Calculated properties

compound	symmetry	system	method	remark	result	measured
CsBiMo2O8	P2/c	temperature: 600, bands: hse06, carriers: electrons, doping: 19	AMSET without the carriers' screening of phonons (r2SCAN's bands fitted to HSE06's, with spin-orbit coupling)	-	AMSET-predicted Seebeck coefficient α at 600 K for 10¹⁹ cm⁻³ electron doping -517 μV/K; AMSET-calculated power factor (PF) at 600 K, maximised over electron concentration 1.1 μW/(cm K²); maximum n-type power factor along the best axis at 600 K (AMSET) 2.3 μW/(cm K²); n-type power factor anisotropy at 600 K (AMSET, best-axis peak over worst-axis value at the same doping) 78.3; maximum figure of merit zT under electron doping at 600 K using an assumed lattice thermal conductivity 0.06	-
orthorhombic Ca4Ta2O9	Pbcn	-	DFT-r2SCAN	-	energy offset between the first and second valence bands 0.00 eV	-
orthorhombic TaPtBe	Pnma	-	DFT-r2SCAN	-	volume 13.5 Å³/atom	-
hexagonal SrBi2O6	P63/mcm	calculated at 300 K	DFT-r2SCAN	-	frequency below which phonons contribute 50% of κL in 100 nm grains 65 cm⁻¹; frequency below which phonons contribute 90% of κL in 100 nm grains 233 cm⁻¹	-
tetragonal CaCdGa3	I-4m2	-	DFT-r2SCAN	-	bulk modulus K 59 GPa	-
Hg3Zn3SeTe5	P3m1	-	PET-MAD-S 1.6 (machine-learned potential)	-	volume 31.0 Å³/atom	-
orthorhombic Pd3Au4Bi	Immm	-	DFT-r2SCAN	-	4d-projected local density of states at the Fermi level per eV per palladium atom 0.45; 5d-projected local density of states at the Fermi level per eV per gold atom 0.11; 6s-projected local density of states at the Fermi level per eV per bismuth atom 0.11; 6p-projected local density of states at the Fermi level per eV per bismuth atom 0.61	-
trigonal RbPtTeO6	P312	-	DFT-r2SCAN	-	Curie point 22 K; mean-field transition temperature TMF 39 K; θCW 39 K; bandwidth of spin-wave excitations 52 meV	-
orthorhombic YFe11Si	Pmma	-	DFT-r2SCAN	the magnetic order is undecided	magnetic moment per atom 2.20 Bohr magnetons per atom	-
orthorhombic TiNb14Ir	Cmmm	-	DFT-r2SCAN	-	magnetization 0.056 T; degree of spin polarisation at the Fermi energy -1 %	-
tetragonal germanium disulfide	I-42d	O_{S} defect	r2SCAN with HSE06 band edges	further charges may be stable	donor level (0/+) above Ev 0.11 eV; donor level (0/+) below Ec 3.59 eV	-
monoclinic Rb2Ni2PoO6	C2/m	-	r2SCAN+U	-	calculated smallest direct band-gap energy Eg,dir 1.60 eV; calculated Eg^SOC 1.63 eV	-
orthorhombic CuScTiS4	Imma	electrons	r2SCAN+SOC	The undoped crystal's own electrons and holes change the coefficient by 10 μV/K or more up to 10²⁰ per cm³ at 300 K, up to 10²⁰ at 600 K and up to 10²¹ at 900 K, and the second set's often at heavier doping and lower temperature too. Those values, of which some even have their sign reversed, hang on the overlap, and on giving electrons and holes the same relaxation time. r2SCAN can close a real gap. HSE06 gives these bands a gap of 0.34 eV	thermopower at 900 K for a doping level of 1e+18 cm⁻³ 38 μV/K; thermopower at 900 K for a doping level of 1e+19 cm⁻³ 33 μV/K; thermopower at 900 K for a doping level of 1e+20 cm⁻³ -12 μV/K; thermopower at 900 K for a doping level of 1e+21 cm⁻³ -108 μV/K	-
tetragonal Pd12CuAu3	P4/mmm	-	DFT-r2SCAN	-	Pd–Cu nearest-neighbor distance 2.69 Å; closest Pd–Pd contact distance 2.69 Å; Pd–Au nearest-neighbor distance 2.78 Å	-
rhombohedral MnInGaS4	R3m	calculated at 600 K	r2SCAN+rVV10	-	cubic-to-harmonic force ratio in percent at classical thermal displacements 30; % of heat-carrying phonon scattering from 4ph processes 20; coherence contribution to lattice thermal conductivity in percent 7	-
Ca2CoCuO4	Immm	Immm order with 100% unlike pairs	DFT-HSE06	-	calculated band gap 0.00 eV	-
MgBe5S2Te4	P3m1	-3% uniaxial strain along [0001]	DFT-PBEsol	-	lowest zone-center optical phonon frequency (negative if imaginary) 23.36 cm⁻¹	-
(10-12) hexagonal La3BeCrS7 surface	P63	-	DFT-r2SCAN	may be polar	surface energy σ 0.73 J/m2	-
triclinic Sr4Nb2O9	P1	-	DFT-HSE06	-	calculated band gap 3.32 eV	-
Ga2SnCl8	C2/m	119Sn Mössbauer spectrum	r2SCAN+rVV10	-	Sn Mössbauer shift δ (w.r.t. CaSnO3 or SnO2) 4.38 mm/s; QS(Sn) 0.46 mm/s; principal EFG component Vzz at the Sn site -5.02 ×10²¹ V/m²; Sn quadrupolar asymmetry parameter ηQ 0.83	-
monoclinic dimolybdenum phosphide	P21/m	-	DFT-r2SCAN	-	elastic constant C11 466 GPa; elastic constant C12 134 GPa; elastic constant C13 177 GPa; elastic constant C22 347 GPa; elastic constant C23 168 GPa; elastic constant C33 475 GPa	-
orthorhombic Sr4Mn3O10	Cmce	-	r2SCAN+U	-	elastic constant C44 71.7 GPa; elastic constant C55 55.3 GPa; elastic constant C66 48.7 GPa	-
orthorhombic CsSm2Ag3Te5	Cmcm	-	r2SCAN+rVV10	-	average Bader charge of Cs 0.77 e; average Bader charge of Ag 0.11 e; average Bader charge of Sm 1.75 e; average Bader charge of Te -0.92 e	-
(110) tetragonal LaAg8Al4 surface	I4/mmm	2 Ag termination above 2 Ag and 2 Al and, on the other side, LaAl2 termination above 2 Ag	DFT-r2SCAN	-	average surface energy of the two slab faces 1.15 J/m2; azimuthally averaged mean surface stress (tensile > 0) 1.1 N/m	-
NiRh2	Immm	-	DFT-r2SCAN	-	calculated density 11.40 g/cm^3; signed distance to the hull of all other phases (positive above) 42 meV per atom; cohesive energy 5.11 eV atom⁻¹; density of states at the Fermi level 1.39 per eV per atom	-
hexagonal Ni6CuIn5	P-6m2	Zn_{In} defect (site 2 of 4), 1 out of 15	DFT (LDA)	doubtful: it includes the strain energy of another functional's geometry	substitutional energy 0.08 eV	-
SrLaCuSe3	P21/m	-	r2SCAN+rVV10 shifted to the HSE06 gap	-	refractive index n (λ → ∞) 2.49; clamped-ion dielectric permittivity ε(∞) 6.20; optical constant n at 589 nm 2.73; long-wavelength Δn 0.104; birefringence at a wavelength of 589 nm 0.161; direct absorption onset at α = 1 μm⁻¹ 2.31 eV	-
orthorhombic Th3Pt4Al4	Immm	-	DFT-r2SCAN	-	density of states at the Fermi level 0.58 per eV per atom	-
tetragonal KMgSb	P4/nmm	-	AM05	-	volume 31.9 Å³/atom	volume = 31.65 Å³/atom (diffraction)
(010) monoclinic MgZn2Se3 surface	Cc	Zn2Se2 termination above MgZnSe2, from the bulk band edges	DFT-HSE06	-	CBM depth below vacuum 3.80 eV	-
monoclinic Y3Ni3Ga8	Cm	-	DFT-r2SCAN	-	volume 17.2 Å³/atom	-
cubic lithium zinc antimonide	-	-	DFT-r2SCAN	-	vibrational frequency with the highest IR intensity 291 cm⁻¹; infrared intensity IIR of the strongest IR-active phonon 597 km/mol; total integrated IR intensity 931 km/mol; maximum polar LO phonon wavenumber 314 cm⁻¹	-